monoclinic BLiO$_{2}$ by r2SCAN -> volume 9 Å³/atom; vs expt.: volume = 9.26 Å³/atom (diffraction)
TiB (space group Pnma) by PBE -> volume 11 Å³/atom; vs expt.: volume = 10.67 Å³/atom (diffraction)
YGaN2 (space group P-4m2), +0.75% biaxial strain in the (110) plane by PBEsol -> volume 15 Å³/atom
LiZnN (space group P42/mmc) by rev-vdW-DF2 -> volume 10 Å³/atom; vs expt.: LiZnN (F-43m): volume = 9.67 Å³/atom (diffraction)
monoclinic O$_{4}$SiZr (space group P2, no. 3) by MACE-MPA-0 (machine-learned potential) -> volume 17 Å³/atom; vs expt.: O4SiZr (I41/amd): volume = 10.94 Å³/atom (diffraction)
monoclinic BNa$_{3}$O$_{3}$ (space group P2$_{1}$/c, no. 14) by r2SCAN -> volume 12 Å³/atom; vs expt.: volume = 12.18 Å³/atom (diffraction)
Mg4SiTe6 (space group Cc) by r2SCANh -> volume 32 Å³/atom
fluorite CaF$_{2}$, at 4 gigapascals by PBEsol -> volume 13 Å³/atom; vs expt.: CaF2 (Fm-3m) at ambient pressure: volume = 13.58 Å³/atom (diffraction)
rhombohedral ordered InAs$_{0.5}$Sb$_{0.5}$ (space group R$\bar{3}$m, no. 166) by PBE -> volume 26 Å³/atom
tetragonal AsI$_{2}$LaLi$_{2}$ (space group I4/mmm, no. 139) by r2SCAN+rVV10 -> volume 29 Å³/atom
triclinic Cs$_{2}$S$_{11}$Sn$_{5}$ (space group P1, no. 1), non-spin-polarized by r2SCAN -> volume 31 Å³/atom
orthorhombic Cs$_{2}$F$_{2}$O$_{2}$Ti (space group Fmm2, no. 42) by r2SCAN+rVV10 -> volume 18 Å³/atom
tetragonal Lu$_{2}$O$_{5}$Re (space group I4/m, no. 87) by r2SCAN -> volume 13 Å³/atom
half-Heusler GeNiTi (space group F$\bar{4}$3m, no. 216), at 6 gigapascals by PET-OMat-S (machine-learned potential) -> volume 15 Å³/atom
rutile O$_{2}$Sn by rigid-ion Morse (force field) -> volume 12 Å³/atom; vs expt.: volume = 11.92 Å³/atom (diffraction)
hcp Cd (space group P63/mmc) by PBE -> volume 22 Å³/atom; vs expt.: volume = 21.59 Å³/atom (diffraction)